optB88-vdW predicts that orthorhombic Pb2CdSeTe2 (Imm2, No. 44) (remark: doubtful: it includes the strain energy of another functional's geometry) has a formation energy of -0.42 eV per atom.
r²SCAN predicts that CoTe (R3m) has a density of 8.08 g/cm³, an energy above competing phases of 155 meV/atom, a cohesive energy of 3.47 eV/atom and a states at Fermi level of 0.86 per eV per atom. Experimentally, CoTe (B8, P63/mmc) has a density of 8.77 g/cm³.
an optimally tuned hybrid predicts that hexagonal CsErO2 (P6_3/mmc, No. 194) (remark: 4f levels left out) has a calculated band gap of 4.96 eV.
r²SCAN predicts that Li8AlN (P3m1) (no spin) has a volume of 18.6 Å³ per atom.
r²SCAN gives orthorhombic NpCo2GeC (Cmcm, No. 63) a cohesive energy of 5.37 eV/atom, a density of 10.6 g/cm³ and a formation energy with spin-orbit coupling of -0.298 eV/atom.
BLYP gives tetragonal Ba2HfO4 (I4/mmm, No. 139) a volume of 17.7 Å³ per atom.
r2SCAN+rVV10 gives cubic Ge(110) covered by bcc Ta(110) a shortest distance across of 2.53 Å and an interface dipole of 0.322 eV.
r²SCAN gives orthorhombic NaLi2AuO2 (Pnnm, No. 58) a nearest neighbours (Li–O) of 1.91 Å, a nearest neighbours (Au–O) of 2.02 Å and a nearest neighbours (Na–O) of 2.43 Å.
r2SCAN+rVV10 predicts that rhombohedral ordered Hg0.8Zn0.2S0.8Se0.2 (R3m, No. 160) has a volume of 24.9 Å³ per atom.
r²SCAN predicts that cubic BaZn13 (Fm-3c, No. 226) has a field gradient Vzz (Ba) of 0.00 ×10²¹ V/m².
PBEsol + SOC predicts that AuSn (Pnma) has a plasma energy (a) of 6.8 eV, a plasma energy (b) of 7.1 eV and a plasma energy (c) of 7.2 eV.
r²SCAN predicts that rhombohedral RbTl2Rh3F12 (R-3m, No. 166) has an electron mass (in the ab plane) of 2.7 m_e and an electron mass (along c) of 27 m_e.
r2SCAN+rVV10 predicts that rhombohedral Rb4ScU3S8 (R-3m, No. 166) has a magnetic moment of 0.00 μB per atom.
r2SCAN and r2SCAN+rVV10 predicts that monoclinic ordered Ba0.25Sr0.25Ca0.5Te (P2/m, No. 10) has a highest polar longitudinal frequency of 212 cm-1.
r²SCAN predicts that monoclinic ordered La3Mg1.5Zn0.5 (P2_1/m, No. 11) has a magnetisation of 0.015 T and a spin polarisation at Fermi level of 1 %.
r2SCAN+rVV10 gives rhombohedral Ag6RuCl12 (R-3, No. 148) a states at the Fermi level of 0.33 per eV per atom.
r²SCAN gives tetragonal WO3 (P-42_1m, No. 113) (remark: has imaginary modes; without LO-TO splitting) a highest zone-center phonon of 1058 cm⁻¹.
GGA-PBEsol predicts that InFeCl6 (P-1) (remark: doubtful) has an electron effective mass of 2.06 electron masses.
r2SCAN+rVV10 gives non-crystalline In–Zn–W–O (23.4 at.% In, 9.2 at.% Zn, 5.8 at.% W and 61.6 at.% O) (remark: a learned potential made the glass) a mean Born charge (In) of 3.35 e, a mean Born charge (O) of -2.16 e, a mean Born charge (W) of 5.92 e and a mean Born charge (Zn) of 2.22 e.
r²SCAN gives B2 NiGa (Pm-3m, No. 221) a colour CIELAB (L*) of 72, a colour CIELAB (a*) of -7, a colour CIELAB (b*) of -2 and a colour CIELAB (C*) of 7.
r²SCAN predicts that cubic Sc4NO3 (Pm-3m, No. 221) has a lattice constant a of 4.454 Å, a density of 4.545 g/cm³ and a mean distance to the nearest neighbour of 2.227 Å.
r²SCAN predicts that hexagonal Ir9In5B4 (P-62m, No. 189) has a mean Bader charge (Ir) of -0.52 e, a mean Bader charge (In) of 0.72 e and a mean Bader charge (B) of 0.27 e.
rVV10 gives TiTe2 (P63mc) a volume of 28.4 Å³ per atom. Experiment gives TiTe2 (P-3m1) a volume of 26.76 Å³/atom (diffraction).
PBEsol+DMFT at 600 K with a fixed double counting predicts that orthorhombic LaCo2Ga (Pmma, No. 51) has a magnetic ions' share of the states at the poorer edge of the gap by DMFT, taken as 0 if there is no gap or a wide band sets it of 0.00 %.
r²SCAN gives the point defect N_P× (site 2 of 3) in monoclinic In6NP3As2 (Cm, No. 8) (36-atom cell, from the pure elements) a formation energy of 1.42 eV.
HSE06 + SOC predicts that electrons in ZnPo (F-43m) has a highest power factor over relaxation time (300 K) of 0.55 ×10¹⁰ W/(m K² s), a highest power factor over relaxation time (600 K) of 1.7 ×10¹⁰ W/(m K² s) and a highest power factor over relaxation time (900 K) of 3.9 ×10¹⁰ W/(m K² s).
r²SCAN predicts that Zr3IrNi2Zn3 (P-62m) has a phonon-limited resistivity at 300 K of 58.0 μΩ cm.
r²SCAN predicts that orthorhombic SrRhSn2 (Cmcm, No. 63) has a bulk modulus of 62 GPa.
PET-MAD-S 1.6 (machine-learned potential) predicts that cubic ZrAuAl (F-43m, No. 216) (remark: without LO-TO splitting) has a highest zone-center phonon of 243 cm⁻¹.
r2SCAN with HSE06 band edges gives the point defect V_B in orthorhombic B (Pnnm, No. 58) (site 4g at 0.33 0.98 0) a transition level above valence band (+1/0) of 1.09 eV, a transition level below conduction band (+1/0) of 1.12 eV, a transition level above valence band (0/-1) of 2.02 eV and a transition level below conduction band (0/-1) of 0.20 eV.
r²SCAN predicts that V12MoGe3 (Pmmm) has a permittivity at 633 nm (ε1) of -3.6 and a permittivity at 633 nm (ε2) of 28.
r2SCAN+rVV10 shifted to the HSE06 gap gives SrP4 (P21/c) a calculated onset above band gap of 0.74 eV, an onset of direct absorption at 10 per μm of 2.37 eV, a direct absorption at 589 nm of 6.8 per μm and an efficiency of an ideal solar cell 0.5 μm thick by direct absorption of 13.8 %.